CaYAuIn [P4mm]; r2SCAN; compression modulus: 56 GPa
Sr2CoGe [R3m]; PBEsol (remark: doubtful: differences from other cells or methods may come from unequal k-meshes, smearings or other settings); compression modulus: 27 GPa
gadolinium oxyselenide [P-3m1], at 600 K; r2SCAN; 100 × F_cubic/F_harmonic at classical thermal displacements: 21; four-phonon share of heat-carrying phonon scattering in per cent: 10; coherence contribution to lattice thermal conductivity in percent: 3
magnesium tungsten oxide [Pbcn], at 300 K; r2SCAN; single-grain lattice thermal conductivity κl (a axis, 100 nm grain): 4.3 W/m·K; lattice thermal conductivity along the b axis within a single 100 nm grain: 3.9 W/m·K; κL along c in a single 100 nm grain: 3.9 W/m·K
C16H13IN2O [P-1]; r2SCAN+rVV10; hull distance: 240 meV/atom; cohesive energy of the solid: 5.11 eV per atom; density ρ: 1.85 g/cm3; formation energy per atom including spin-orbit coupling: -0.032 eV per atom
CaMo2O2(PO4)2 [C2/c]; r2SCAN+U; maximum spin moment within an atomic sphere: 1.52 μ_B; average spin splitting in the highest 1 eV of occupied states: 0.435 eV; mean spin-splitting energy over the first 1 eV of the unoccupied bands: 0.16 eV
Au2CuIn [Pmmn]; r2SCAN; N(EF) with SOC: 0.33 per eV per atom
CaLa5Ga6 [Cmmm]; r2SCAN; CIELAB lightness L*: 85; a*: -3; CIE b*: 2; C*: 4
Ti3Mn2Rh [P4/mmm]; r2SCAN; principal plasma energy ratio ħω_p,mid/ħω_p,max: 1; solar absorptivity of a planar surface: 42 %; visible light transmission (VLT) at 200 nm film thickness: 0.00 %; localized surface plasmon resonance quality factor −ε1/ε2 at 555 nm: 0.00; reflectivity at 555 nm: 54 %; reflectance difference between polarizations at 555 nm: 4 points
Mn2Bi3 [R-3c]; r2SCAN; electric field gradient Vzz at Mn: -1.73 ×10²¹ V/m²; electric field gradient asymmetry η at the manganese nucleus: 0.00; magnitude of the Mn quadrupole coupling constant: 13.8 MHz; highest nuclear quadrupole resonance frequency of manganese: 4.15 MHz; electric field gradient Vzz at Bi: 50.7 ×10²¹ V/m²; electric field gradient asymmetry η at the bismuth nucleus: 0.52
La2SnS5 [Pbam], conduction-band electrons; HSE06 + spin-orbit coupling; maximum power factor divided by relaxation time at 300 K: 1.9 ×10¹⁰ W/(m K² s); maximum power factor divided by relaxation time at 600 K: 5.5 ×10¹⁰ W/(m K² s)
C6H4O4N2·H2O [P-1]; r2SCAN+rVV10; formation enthalpy: -0.54 eV per atom
AlB2-type YSi2(11-20) deposited on Nd2O2Se(0001); r2SCAN+rVV10 (remark: this method failed a lab check: work of separation); work of interfacial separation: 1.47 J m-2
YbPb2P2 [R-3m]; r2SCAN+rVV10; Yb-5d N(EF) per eV per Yb atom: 0.024; Yb-4f N(EF) per eV per Yb atom: 0.29; Pb-6s N(EF) per eV per Pb atom: 0.020; Pb-6p N(EF) per eV per Pb atom: 0.067; P-3p N(EF) per eV per P atom: 0.075
La2YZn2Ga2 [R-3m]; r2SCAN; width of the hyperbolic region: 0.00 eV; average interband ε₂ between 800 and 2500 nm: 44
NbMo2 [Cmcm], at 4 GPa; PBEsol (remark: without LO-TO splitting); highest-frequency Γ mode without LO–TO splitting: 273 cm⁻¹
Al2SnGeO7 [Cm]; HSE06; calculated Eg^dir: 4.671 eV
Cs2MgMnH6 [P-3m1]; HSE06; calculated direct band gap: 2.59 eV
KNa2BO3 [Pmmn]; r2SCAN; vibrational contribution to the free energy at 50 K: 73 meV/atom; vibrational contribution to the free energy at 100 K: 71 meV/atom; vibrational contribution to the free energy at 200 K: 60 meV/atom; vibrational contribution to the free energy at 298 K: 41 meV/atom; vibrational contribution to the free energy at 600 K: -53 meV/atom; vibrational contribution to the free energy at 1000 K: -230 meV/atom
ScOCl [Pmmn]; r2SCAN+rVV10; √⟨u_a²⟩ of Cl at 298 K: 0.094 Å; rms vibrational amplitude of Cl in the b direction at 298 K: 0.195 Å; root mean square atomic displacement (Cl, ∥ c, 298 K): 0.103 Å
YScB4 [P6/mmm]; r2SCAN; formation enthalpy: -0.77 eV per atom
L10 PtHg; HSE06; formation enthalpy: -0.12 eV per atom
YbSn(PO4)2 [C2/c]; r2SCAN; net magnetic moment μ: 0.01 μ_B/atom
Cs5AuO2Te [P4/mmm]; LAK; atomic volume: 40.3 Å³ per atom
Ge(SeO3)2 [Pa-3]; r2SCAN; hull distance: 5 meV/atom; cohesive energy of the solid: 4.00 eV per atom; density ρ: 4.57 g/cm3; vs observed: density = 4.64 g/cm³ (β, cubic, single crystal, X-ray density from lattice parameters)
Fe7Rh [Im-3m]; r2SCAN; rhodium site moment: 0.90 μ_B
Mg3Hg2SeTe4 [R3m]; SevenNet-0 (machine-learned potential); compression modulus: 36 GPa
W2V2S7Se [Cm]; PBEsol+DMFT; largest long-lived d-shell local moment in the paramagnetic state: 0.491 μ_B; maximum instantaneous local moment of a d shell: 1.816 μ_B
FeCo3 [Immm]; r2SCAN; elastic constant C11: 293 GPa; elastic constant C12: 153 GPa; elastic constant C13: 159 GPa; elastic constant C22: 377 GPa; elastic constant C23: 72.9 GPa; elastic constant C33: 378 GPa
Rh2NiCuAl4 [Amm2]; PBEsol; lowest q = 0 optical phonon frequency ν_opt (minus sign if imaginary): 93.97 cm⁻¹
antiperovskite Nd3InN [Pm-3m]; r2SCAN; atomic volume: 25.4 Å³ per atom; vs observed: volume = 24.70 Å³/atom (diffraction)
Hf4CN3 [Pm-3m]; PBEsol + spin-orbit coupling; energy below which phonons contribute half of the electrical resistivity at 77 K: 15 meV